{"formula": "BaMn2P2", "sg": "I4/mmm", "xc": "r²SCAN+rVV10", "E_form [eV atom⁻¹]": -1.06}
{"formula": "C15 V2Hf", "sg": "Fd-3m", "xc": "HSEsol", "E_form [eV atom⁻¹]": -0.06}
{"formula": "NiMnCrNbTi", "sg": "P21/m", "xc": "r2SCAN meta-GGA", "E_form [eV atom⁻¹]": -0.12}
{"formula": "Pb2Li2O5", "sg": "C2/m", "case": "nonmagnetic calculation", "xc": "r2SCAN meta-GGA", "E_form [eV atom⁻¹]": -1.35}
{"formula": "LiTeO3F", "sg": "C2/m", "xc": "r²SCAN+D3(BJ)", "E_form [eV atom⁻¹]": -1.44}
{"formula": "CoNbTi3", "sg": "C2/m", "xc": "r2SCAN meta-GGA", "E_form [eV atom⁻¹]": -0.10}
{"formula": "Sc4RuGa3", "sg": "P4/mmm", "xc": "r2SCAN meta-GGA", "E_form [eV atom⁻¹]": -0.69}
{"formula": "GaPdPr", "sg": "Pnma", "xc": "r2SCAN meta-GGA", "E_form [eV atom⁻¹]": -0.87}
{"formula": "α-Zn2SiO4", "experiment": "formation enthalpy -1584 kJ/mol (willemite, 298 K)", "xc": "optB88-vdW", "E_form [eV atom⁻¹]": -2.21}
{"formula": "SrS3", "sg": "P-421m", "xc": "r2SCAN meta-GGA", "E_form [eV atom⁻¹]": -1.22}
{"formula": "Rb3AgSe2O8", "sg": "P-3m1", "xc": "r2SCAN meta-GGA", "E_form [eV atom⁻¹]": -1.28}
{"formula": "L12 Au3Pd", "sg": "Pm-3m", "experiment": "Au3Pd (alloy, Fm-3m): formation enthalpy -32 kJ/mol (298 K, direct reaction calorimetry)", "xc": "r2SCAN meta-GGA", "E_form [eV atom⁻¹]": -0.09}
{"formula": "ZnPt4Zr2Mg", "sg": "R3m", "case": "R3m atomic arrangement with 25% mixed pairs", "xc": "r2SCAN meta-GGA", "E_form [eV atom⁻¹]": -0.91}
{"formula": "GeTe2", "sg": "P-3m1", "xc": "r²SCAN+D4", "E_form [eV atom⁻¹]": 0.06}
{"formula": "4Hb-TaS2", "experiment": "TaS2 (phase not stated): formation enthalpy -1.22 eV/atom (298 K)", "xc": "r²SCAN+rVV10", "E_form [eV atom⁻¹]": -1.21}
{"formula": "ferroelectric LiTaO3", "sg": "R3c", "experiment": "formation enthalpy -1419.2 kJ/mol (hexagonal, 298 K)", "xc": "BEEF-vdW", "E_form [eV atom⁻¹]": -2.73}